First-principles data

- Ag2NiF8 in P21/c: HSE06 sizes of the largest moments within atomic spheres (Ni) 1.74 μB
- LiNiPO4 in Cmcm: HSE06 sizes of the largest moments within atomic spheres (Ni) 1.74 μB [measured: LiNiPO4 (Pnma): ordered moment 2.2 μB (for Ni, give or take 0.2, at 5 K, by neutron diffraction, on a single crystal)]
- tetragonal Pt2NiGe in P4/mmm, tetragonal: HSE06 sizes of the largest moments within atomic spheres (Ni) 0.94 μB
- monoclinic ScTi2S4 in C2/m, monoclinic: HSE06 sizes of the largest moments within atomic spheres (Ti) 0.95 μB